Simulation summary

| Crystal | Space group | Case | Functional | Volume per atom [A^3/atom] | experiment |
|---|---|---|---|---|---|
| monoclinic bismuth(III) selenide (Bi₂Se₃) | No. 12 | - | r2SCAN+rVV10 | 30 | Bi2Se3 (R-3m): volume = 28.38 Å³/atom (diffraction) |
| monoclinic scandium(III) sulfide (Sc₂S₃) | No. 12 | - | r2SCAN+D3(BJ) | 21 | - |
| tetragonal KZn₄As₃ | No. 123 | - | HSE06 | 22 | - |
| monoclinic Mn₂Co₂Al₇ | No. 12 | (001) in-plane biaxial strain of +2% | PBEsol | 13 | - |